- tetragonal tantalum iridium indium antimonide Ta<sub>2</sub>Ir<sub>2</sub>InSb (I-42d): DFT (r2SCAN) bulk/shear modulus ratio 2.44, longitudinal wave speed c<sub>L</sub> 4.68 km s⁻¹, transverse sound velocity 2.41 km s⁻¹, Debye velocity 2.70 km s⁻¹, θ<sub>D</sub> 297 K, amorphous limit of the lattice thermal conductivity 0.72 W/(m·K)
- monoclinic yttrium oxytungstate: DFT (r2SCAN) bulk/shear modulus ratio 2.08, longitudinal wave speed c<sub>L</sub> 6.31 km s⁻¹, transverse sound velocity 3.42 km s⁻¹, Debye velocity 3.82 km s⁻¹, θ<sub>D</sub> 490 K, amorphous limit of the lattice thermal conductivity 1.4 W/(m·K)
- orthorhombic Zr<sub>4</sub>CoGa<sub>3</sub> intermetallic (Pmm2): DFT (r2SCAN) (remark: metallic, and in good metals electrons carry most of the heat) bulk/shear modulus ratio 1.98, longitudinal wave speed c<sub>L</sub> 5.37 km s⁻¹, transverse sound velocity 2.95 km s⁻¹, Debye velocity 3.29 km s⁻¹, θ<sub>D</sub> 370 K, amorphous limit of the lattice thermal conductivity 0.89 W/(m·K)
- half-Heusler yttrium platinum antimonide: DFT (r2SCAN) bulk/shear modulus ratio 2.04, longitudinal wave speed c<sub>L</sub> 4.34 km s⁻¹, transverse sound velocity 2.36 km s⁻¹, Debye velocity 2.64 km s⁻¹, θ<sub>D</sub> 273 K, amorphous limit of the lattice thermal conductivity 0.61 W/(m·K) [experiment: longitudinal speed of sound = 4.409 km/s (polycrystal, 92.4% dense, ultrasonic pulse echo), transverse speed of sound = 2.512 km/s (polycrystal, 92.4% dense, ultrasonic pulse echo), Debye temperature = 283 K (polycrystal, 92.4% dense, from elastic constants, from ultrasonic pulse-echo speeds of sound)]
- Ag4SnSe5 (I4/m): DFT (r2SCAN) (remark: metallic, and in good metals electrons carry most of the heat) bulk/shear modulus ratio 2.67, longitudinal wave speed c<sub>L</sub> 3.62 km s⁻¹, transverse sound velocity 1.81 km s⁻¹, Debye velocity 2.03 km s⁻¹, θ<sub>D</sub> 216 K, amorphous limit of the lattice thermal conductivity 0.52 W/(m·K)
- monoclinic ordered SrGa<sub>0.5</sub>Al<sub>0.5</sub> (P2<sub>1</sub>/m): DFT (r2SCAN) (remark: metallic, and in good metals electrons carry most of the heat) bulk/shear modulus ratio 1.76, longitudinal wave speed c<sub>L</sub> 3.95 km s⁻¹, transverse sound velocity 2.24 km s⁻¹, Debye velocity 2.49 km s⁻¹, θ<sub>D</sub> 233 K, amorphous limit of the lattice thermal conductivity 0.46 W/(m·K)
- triclinic SbOF<sub>3</sub> (P-1): r2SCAN+rVV10 bulk/shear modulus ratio 2.16, longitudinal wave speed c<sub>L</sub> 3.12 km s⁻¹, transverse sound velocity 1.67 km s⁻¹, Debye velocity 1.86 km s⁻¹, θ<sub>D</sub> 223 K, amorphous limit of the lattice thermal conductivity 0.58 W/(m·K)
- tetragonal Mg<sub>4</sub>NiZn<sub>3</sub> intermetallic (P4/mmm): DFT (r2SCAN) (remark: metallic, and in good metals electrons carry most of the heat) bulk/shear modulus ratio 1.95, longitudinal wave speed c<sub>L</sub> 4.97 km s⁻¹, transverse sound velocity 2.74 km s⁻¹, Debye velocity 3.06 km s⁻¹, θ<sub>D</sub> 359 K, amorphous limit of the lattice thermal conductivity 0.90 W/(m·K)
- chalcopyrite copper aluminum sulfide: DFT (r2SCAN) bulk/shear modulus ratio 2.31, longitudinal wave speed c<sub>L</sub> 6.31 km s⁻¹, transverse sound velocity 3.31 km s⁻¹, Debye velocity 3.70 km s⁻¹, θ<sub>D</sub> 418 K, amorphous limit of the lattice thermal conductivity 1.0 W/(m·K)
- orthorhombic gadolinium palladium germanide GdPd<sub>2</sub>Ge (Pnma): DFT (r2SCAN) (remark: metallic, and in good metals electrons carry most of the heat) bulk/shear modulus ratio 3.01, longitudinal wave speed c<sub>L</sub> 4.23 km s⁻¹, transverse sound velocity 2.03 km s⁻¹, Debye velocity 2.28 km s⁻¹, θ<sub>D</sub> 257 K, amorphous limit of the lattice thermal conductivity 0.66 W/(m·K)
- tetragonal ZnIn<sub>4</sub> intermetallic (I4/mmm): DFT (r2SCAN) (remark: metallic, and in good metals electrons carry most of the heat) bulk/shear modulus ratio 10.5, longitudinal wave speed c<sub>L</sub> 2.63 km s⁻¹, transverse sound velocity 0.76 km s⁻¹, Debye velocity 0.87 km s⁻¹, θ<sub>D</sub> 90 K, amorphous limit of the lattice thermal conductivity 0.28 W/(m·K)
- monoclinic Ag<sub>2</sub>GeS<sub>3</sub> (Cc): DFT (r2SCAN) bulk/shear modulus ratio 4.01, longitudinal wave speed c<sub>L</sub> 3.93 km s⁻¹, transverse sound velocity 1.70 km s⁻¹, Debye velocity 1.92 km s⁻¹, θ<sub>D</sub> 204 K, amorphous limit of the lattice thermal conductivity 0.52 W/(m·K)
- chlorosodalite (Na<sub>4</sub>Al<sub>3</sub>Si<sub>3</sub>O<sub>12</sub>Cl): DFT (r2SCAN) bulk/shear modulus ratio 1.93, longitudinal wave speed c<sub>L</sub> 6.58 km s⁻¹, transverse sound velocity 3.64 km s⁻¹, Debye velocity 4.06 km s⁻¹, θ<sub>D</sub> 488 K, amorphous limit of the lattice thermal conductivity 1.3 W/(m·K)
- AgF2 (Cmce): r2SCAN+rVV10 bulk/shear modulus ratio 2.72, longitudinal wave speed c<sub>L</sub> 3.98 km s⁻¹, transverse sound velocity 1.98 km s⁻¹, Debye velocity 2.22 km s⁻¹, θ<sub>D</sub> 277 K, amorphous limit of the lattice thermal conductivity 0.78 W/(m·K)
- tetragonal CaIr<sub>2</sub>Ga<sub>2</sub> intermetallic (P4/nmm): DFT (r2SCAN) (remark: metallic, and in good metals electrons carry most of the heat) bulk/shear modulus ratio 3.77, longitudinal wave speed c<sub>L</sub> 4.18 km s⁻¹, transverse sound velocity 1.85 km s⁻¹, Debye velocity 2.09 km s⁻¹, θ<sub>D</sub> 237 K, amorphous limit of the lattice thermal conductivity 0.63 W/(m·K)
- Rb3TeF (Pm-3m): r2SCAN+rVV10 bulk/shear modulus ratio 1.60, longitudinal wave speed c<sub>L</sub> 3.18 km s⁻¹, transverse sound velocity 1.86 km s⁻¹, Debye velocity 2.06 km s⁻¹, θ<sub>D</sub> 192 K, amorphous limit of the lattice thermal conductivity 0.37 W/(m·K)
- orthorhombic InNbO<sub>4</sub> (indium niobate) (Cmcm): DFT (r2SCAN) bulk/shear modulus ratio 2.07, longitudinal wave speed c<sub>L</sub> 4.93 km s⁻¹, transverse sound velocity 2.67 km s⁻¹, Debye velocity 2.98 km s⁻¹, θ<sub>D</sub> 362 K, amorphous limit of the lattice thermal conductivity 0.95 W/(m·K)
- SrRhSn (C2/m): DFT (r2SCAN) (remark: metallic, and in good metals electrons carry most of the heat) bulk/shear modulus ratio 1.85, longitudinal wave speed c<sub>L</sub> 3.49 km s⁻¹, transverse sound velocity 1.95 km s⁻¹, Debye velocity 2.17 km s⁻¹, θ<sub>D</sub> 218 K, amorphous limit of the lattice thermal conductivity 0.47 W/(m·K)
- orthorhombic calcium magnesium silicide CaMgSi<sub>2</sub> (Pnma): DFT (r2SCAN) bulk/shear modulus ratio 1.44, longitudinal wave speed c<sub>L</sub> 6.82 km s⁻¹, transverse sound velocity 4.09 km s⁻¹, Debye velocity 4.52 km s⁻¹, θ<sub>D</sub> 488 K, amorphous limit of the lattice thermal conductivity 1.1 W/(m·K)
- InCr5S8 (C2/m): DFT (r2SCAN) bulk/shear modulus ratio 1.65, longitudinal wave speed c<sub>L</sub> 5.24 km s⁻¹, transverse sound velocity 3.04 km s⁻¹, Debye velocity 3.37 km s⁻¹, θ<sub>D</sub> 380 K, amorphous limit of the lattice thermal conductivity 0.90 W/(m·K)
- YBi2InO6 (P21/c): DFT (r2SCAN) bulk/shear modulus ratio 2.28, longitudinal wave speed c<sub>L</sub> 5.08 km s⁻¹, transverse sound velocity 2.67 km s⁻¹, Debye velocity 2.99 km s⁻¹, θ<sub>D</sub> 366 K, amorphous limit of the lattice thermal conductivity 0.98 W/(m·K)
- tetragonal zinc nickel manganese oxide ZnNiMnO<sub>4</sub> (P4<sub>1</sub>22): r2SCAN+U bulk/shear modulus ratio 2.56, longitudinal wave speed c<sub>L</sub> 7.13 km s⁻¹, transverse sound velocity 3.61 km s⁻¹, Debye velocity 4.05 km s⁻¹, θ<sub>D</sub> 557 K, amorphous limit of the lattice thermal conductivity 1.7 W/(m·K)
- Ti2Fe2CoIrAl2 (P-4m2): DFT (r2SCAN) bulk/shear modulus ratio 1.48, longitudinal wave speed c<sub>L</sub> 6.99 km s⁻¹, transverse sound velocity 4.17 km s⁻¹, Debye velocity 4.61 km s⁻¹, θ<sub>D</sub> 591 K, amorphous limit of the lattice thermal conductivity 1.6 W/(m·K)
- orthorhombic iron nickel silicide FeNiSi (Pnma): DFT (r2SCAN) (remark: metallic, and in good metals electrons carry most of the heat) bulk/shear modulus ratio 2.03, longitudinal wave speed c<sub>L</sub> 6.43 km s⁻¹, transverse sound velocity 3.51 km s⁻¹, Debye velocity 3.91 km s⁻¹, θ<sub>D</sub> 518 K, amorphous limit of the lattice thermal conductivity 1.5 W/(m·K)
- hexagonal YPd<sub>3</sub> intermetallic (P6<sub>3</sub>/mmc): DFT (r2SCAN) (remark: metallic, and in good metals electrons carry most of the heat) bulk/shear modulus ratio 2.90, longitudinal wave speed c<sub>L</sub> 4.49 km s⁻¹, transverse sound velocity 2.18 km s⁻¹, Debye velocity 2.45 km s⁻¹, θ<sub>D</sub> 282 K, amorphous limit of the lattice thermal conductivity 0.74 W/(m·K) [experiment: YPd3 (Pm-3m): Debye temperature = 312 K (polycrystal, calorimetric, low-temperature specific heat)]
- triclinic C<sub>8</sub>H<sub>16</sub>N<sub>2</sub>O<sub>3</sub> (P-1): r2SCAN+rVV10 bulk/shear modulus ratio 2.73, longitudinal wave speed c<sub>L</sub> 4.22 km s⁻¹, transverse sound velocity 2.09 km s⁻¹, Debye velocity 2.35 km s⁻¹, θ<sub>D</sub> 351 K, amorphous limit of the lattice thermal conductivity 1.2 W/(m·K)
- cubic Hf<sub>2</sub>FeIr intermetallic (Fm-3m): DFT (r2SCAN) (remark: metallic, and in good metals electrons carry most of the heat) bulk/shear modulus ratio 2.50, longitudinal wave speed c<sub>L</sub> 4.37 km s⁻¹, transverse sound velocity 2.23 km s⁻¹, Debye velocity 2.50 km s⁻¹, θ<sub>D</sub> 291 K, amorphous limit of the lattice thermal conductivity 0.75 W/(m·K)
- Ba3CuTe2O9 (P-3m1): DFT (r2SCAN) (remark: metallic, and in good metals electrons carry most of the heat) bulk/shear modulus ratio 2.78, longitudinal wave speed c<sub>L</sub> 5.10 km s⁻¹, transverse sound velocity 2.52 km s⁻¹, Debye velocity 2.82 km s⁻¹, θ<sub>D</sub> 347 K, amorphous limit of the lattice thermal conductivity 0.96 W/(m·K)
- tetragonal lanthanum nickel rhodium germanide La<sub>2</sub>Ni<sub>4</sub>RhGe<sub>3</sub> (P-4m2): DFT (r2SCAN) (remark: metallic, and in good metals electrons carry most of the heat) bulk/shear modulus ratio 3.53, longitudinal wave speed c<sub>L</sub> 4.63 km s⁻¹, transverse sound velocity 2.10 km s⁻¹, Debye velocity 2.37 km s⁻¹, θ<sub>D</sub> 275 K, amorphous limit of the lattice thermal conductivity 0.74 W/(m·K)
- Nb2PdSi2 (C2/m): DFT (r2SCAN) (remark: metallic, and in good metals electrons carry most of the heat) bulk/shear modulus ratio 2.32, longitudinal wave speed c<sub>L</sub> 6.45 km s⁻¹, transverse sound velocity 3.38 km s⁻¹, Debye velocity 3.78 km s⁻¹, θ<sub>D</sub> 452 K, amorphous limit of the lattice thermal conductivity 1.2 W/(m·K)
- monoclinic Co<sub>2</sub>V<sub>2</sub>O<sub>7</sub> (cobalt pyrovanadate) (P2<sub>1</sub>/c): r2SCAN+U bulk/shear modulus ratio 2.15, longitudinal wave speed c<sub>L</sub> 6.43 km s⁻¹, transverse sound velocity 3.45 km s⁻¹, Debye velocity 3.85 km s⁻¹, θ<sub>D</sub> 505 K, amorphous limit of the lattice thermal conductivity 1.4 W/(m·K)
- La3Rh4Zn4 (Immm): DFT (r2SCAN) (remark: metallic, and in good metals electrons carry most of the heat) bulk/shear modulus ratio 4.61, longitudinal wave speed c<sub>L</sub> 3.91 km s⁻¹, transverse sound velocity 1.60 km s⁻¹, Debye velocity 1.81 km s⁻¹, θ<sub>D</sub> 201 K, amorphous limit of the lattice thermal conductivity 0.55 W/(m·K)